Crystal & Symmetry & System & Method & Remark & Calculated VBM–CBM gap [eV] & experiment \\
\hline
ZrGeO$_4$ & I4$_1$/amd & (001)-plane biaxial strain: +0.5% & GGA-PBEsol & - & 4.25 & - \\
Zr$_2$P & Cmmm & - & r²SCAN & - & 0.00 & - \\
Hg13Cd2As8Cl12 & P21/c & - & HSE & - & 2.52 & - \\
CsBiSnCl$_6$ & P312 & - & HSE & - & 3.74 & - \\
AuRu(SO4)2 & P-1 & - & HSE & - & 2.37 & - \\
SrPd$_2$Al$_5$ & P4mm & - & r²SCAN & - & 0.00 & - \\
In$_4$GaP$_3$As$_2$ (100) & Imm2 & 8.3 Å thick & HSEsol & - & 1.81 & - \\
Bi$_2$O$_3$ & P$\bar{3}$m1 & - & HSE & - & 1.98 & Bi2O3 (tetragonal): band gap 2.78 eV \\
MgZn$_5$Se$_2$Te$_4$ & P3m1 & - & PBEsol0 & - & 2.27 & - \\
CdO & P3$_2$21 & at the lattice parameters of HgO & MVS & doubtful: a control may not isolate what it is meant to, or may not be quite as described & 0.00 & unstrained CdO (Fm-3m): optical gap 2.5 eV (direct) \\
cinnabar-type HgO & - & +1.5% biaxial strain in (10$\bar{1}$0), no Poisson relaxation & HSE06+D3 & - & 2.77 & unstrained HgO (Pnma): band gap 2.2 eV (at an unstated temperature) \\
TiPt$_2$ & Immm & - & HSE & - & 0.00 & - \\